{"compound": "ordered Cd₀.₂₅Zn₀.₇₅Te", "space_group": "P4̄3m", "system": "zinc interstitial, in the growth that favours it most", "method": "r2SCAN+rVV10 with HSE06 band edges", "formation energy with Fermi level at valence band top (charge +2) [eV]": 0.01, "formation energy with Fermi level at valence band top (charge +1) [eV]": 1.17, "formation energy with Fermi level at valence band top (charge 0) [eV]": 2.63, "formation energy with Fermi level at valence band top (charge -1) [eV]": 5.15, "formation energy with Fermi level at valence band top (charge -2) [eV]": 7.52}
{"compound": "3R-molybdenum ditelluride", "system": "at 3 GPa", "method": "r2SCAN+rVV10", "lattice constant a [Å]": 3.510, "lattice constant c [Å]": 20.45, "density [g/cm³]": 8.020, "mean distance to the nearest neighbour [Å]": 2.708, "shortest distance from Te to its first shell of neighbours [Å]": 2.707, "longest distance from Te to its first shell of neighbours [Å]": 2.710, "experiment": "MoTe2 (P63/mmc) at ambient pressure: density 7.7 g/cm³"}
{"compound": "CaMn(BO₃)₂", "space_group": "R3̄", "system": "at 300 K", "method": "r2SCAN+U", "lattice thermal conductivity (a) [W/(m K)]": 16, "lattice thermal conductivity (b) [W/(m K)]": 16, "lattice thermal conductivity (c) [W/(m K)]": 8.7}
{"compound": "molybdenum sulfide selenide", "space_group": "P3̄m1", "system": "hole carriers", "method": "r2SCAN + spin-orbit coupling", "remark": "The undoped crystal's own electrons and holes change the coefficient by 10 μV/K or more up to 10¹⁹ per cm³ at 900 K, and the second set's often at heavier doping and lower temperature too. Those values hang on the gap, and on giving electrons and holes the same relaxation time. r2SCAN usually makes a gap too narrow. HSE06 gives these bands a gap of 1.29 eV", "Seebeck coefficient at 300 K (doping 1e+18 per cm³) [μV/K]": 500, "Seebeck coefficient at 300 K (doping 1e+19 per cm³) [μV/K]": 304, "Seebeck coefficient at 300 K (doping 1e+20 per cm³) [μV/K]": 127, "Seebeck coefficient at 300 K (doping 1e+21 per cm³) [μV/K]": 18}
{"compound": "MgY₄Ga₃", "space_group": "P4/mmm", "method": "PET-OMat-S (machine-learned potential)", "elastic constant C44 [GPa]": 51.89, "Poisson's ratio (Hill average)": 0.316, "longitudinal speed of sound in a polycrystal [km/s]": 4.138, "transverse speed of sound in a polycrystal [km/s]": 2.145, "elastic Debye temperature [K]": 248.9}
{"compound": "CaInN", "space_group": "P4/nmm", "method": "r2SCAN", "calculated band gap [eV]": 0.0}
{"compound": "SrNiRu₂O₈", "space_group": "C2/m", "system": "Mössbauer hyperfine parameters of 99Ru", "method": "r2SCAN", "isomer shift against Ru metal (Ru) [mm/s]": 0.42, "quadrupole coupling (Ru) [mm/s]": 0.38, "field gradient Vzz (Ru) [×10²¹ V/m²]": 4.90, "field gradient's asymmetry (Ru)": 0.04}
{"compound": "Cu₃PSe₃S", "space_group": "Cm", "method": "r2SCAN", "formation energy [eV per atom]": -0.2}
{"compound": "aluminum monotelluride", "space_group": "P6̄m2", "method": "r2SCAN+rVV10", "energy above hull [meV/atom]": 2, "cohesive energy [eV/atom]": 3.56, "density [g/cm³]": 4.10, "formation energy with spin-orbit coupling [eV/atom]": -0.431}
{"compound": "YPb3", "space_group": "Pm-3m", "method": "r2SCAN", "volume [Å³ per atom]": 29, "experiment": "volume 28.05 Å³/atom (diffraction)"}
{"compound": "HfZr₂Pd₄Ge₂Si₂", "space_group": "Immm", "method": "PBEsol", "lowest optical phonon at the zone centre (negative if imaginary) [cm⁻¹]": 67.64}
{"compound": "Au₄InBi", "space_group": "Cmcm", "method": "r2SCAN", "electrons per atom (filled shells, Bi 6s)": 1.9, "band centre from the Fermi level (filled shells, Bi 6s) [eV]": -10.99, "electrons per atom (filled shells, Bi 6p)": 3.1, "band centre from the Fermi level (filled shells, Bi 6p) [eV]": -3.69}
{"compound": "Mo₅NiRh₆", "space_group": "Immm", "method": "r2SCAN", "mean Bader charge (Mo) [e]": 0.73, "mean Bader charge (Ni) [e]": -0.04, "mean Bader charge (Rh) [e]": -0.60}
{"compound": "TiS₃ (001) (P2₁/m) covered by Hf₃AlN (021) (Cmcm)", "method": "r2SCAN+rVV10", "shortest distance across [Å]": 2.35, "interface dipole [eV]": -0.60}
{"compound": "RuRh₂Pt", "space_group": "P4mm", "method": "LDA", "density of states within about 0.2 eV of the Fermi level [states/eV per atom]": 1.192, "mean Fermi velocity [10⁵ m/s]": 4.325}
{"compound": "germanium-antimony-tellurium-selenium glass (25 at.% Ge, 25 at.% Sb, 26 at.% Te and 24 at.% Se)", "method": "r2SCAN+rVV10", "remark": "a learned potential made the glass", "density [g/cm³]": 5.428, "Young's modulus [GPa]": 26.058, "mean coordination": 2.830, "mean bond length [Å]": 2.678, "formation energy [eV/atom]": -0.034}